First-principles data

r²SCAN predicts that XA-type CoFe2Si has a cell volume per atom of 10.8 Å^3/atom.
PBE predicts that WC-type NbN has a cell volume per atom of 11.0 Å^3/atom. As measured, NbN (P-6m2) has a volume of 10.44 Å³/atom (diffraction).
PBEsol predicts that BaLa2ZnO5 [I4/mcm] has a cell volume per atom of 14.9 Å^3/atom. When it is measured, the volume is 15.38 Å³/atom (diffraction).
r²SCAN gives Hg4Mg3Ca [Im-3m] a cell volume per atom of 22.2 Å^3/atom.
MACE-MPA-0 (machine-learned potential) predicts that Ag6TlKSe4 [Cm] has a cell volume per atom of 25.1 Å^3/atom.
r2SCAN+U gives CrVO(PO4) [C2/c] a cell volume per atom of 11.0 Å^3/atom.
PET-MAD-S 1.6 (machine-learned potential) predicts that MoNbN2 [P3m1] (under an applied pressure of 8 GPa) has a cell volume per atom of 12.1 Å^3/atom.
r²SCAN predicts that CoCrMoP3 [P6_3mc] has a cell volume per atom of 12.8 Å^3/atom.
r²SCAN gives Na3PO4 [I-42d] a cell volume per atom of 11.7 Å^3/atom.
r²SCAN gives Zn4Ag3Tc3Mo2 [P4/mmm] a cell volume per atom of 15.2 Å^3/atom.
PBEsol gives WC-type MoN [P-6m2] a cell volume per atom of 9.9 Å^3/atom. Experiment gives MoN (P63mc) a volume of 10.01 Å³/atom (diffraction).
r2SCAN+rVV10 predicts that AlTlS2 [Pnma] has a cell volume per atom of 24.7 Å^3/atom.
r2SCAN+rVV10 predicts that LiSrP [P4/nmm] has a cell volume per atom of 21.5 Å^3/atom.
PBEsol gives ZrHfCAs [P3m1] a cell volume per atom of 15.8 Å^3/atom.
PBEsol gives rock-salt CaS [Fm-3m] (-1% uniaxial strain along [001]) a cell volume per atom of 22.2 Å^3/atom. Measurements on unstrained CaS (Fm-3m) find a volume of 23.03 Å³/atom (diffraction).
r²SCAN gives Ti2PbBaO6 [P4mm] a cell volume per atom of 12.7 Å^3/atom.
PBEsol predicts that Ru2TiAl [P4/mmm] has a cell volume per atom of 13.6 Å^3/atom.
r²SCAN predicts that ordered Zr0.5Ti0.5Co2 [R-3m] has a cell volume per atom of 13.2 Å^3/atom.
PW91 predicts that Al2CuNi [P4/mmm] has a cell volume per atom of 12.8 Å^3/atom.
r2SCAN+D4 gives SbAsTeSe2 [P1] a cell volume per atom of 30.2 Å^3/atom.
rev-vdW-DF2 gives B1 PbS a cell volume per atom of 27.6 Å^3/atom. In experiments on PbS (Fm-3m), the volume is 26.06 Å³/atom (250 K, diffraction).
PBE predicts that K2Te [Fm-3m] has a cell volume per atom of 46.6 Å^3/atom. In the lab, it shows a volume of 45.15 Å³/atom (diffraction).
r²SCAN gives ordered Cs0.5K0.5BaF3 [P2_1/m] a cell volume per atom of 21.4 Å^3/atom.
PBE predicts that cubic Laves phase Ir2Y has a cell volume per atom of 18.1 Å^3/atom. In experiments on Ir2Y (Fd-3m), the volume is 17.58 Å³/atom (diffraction).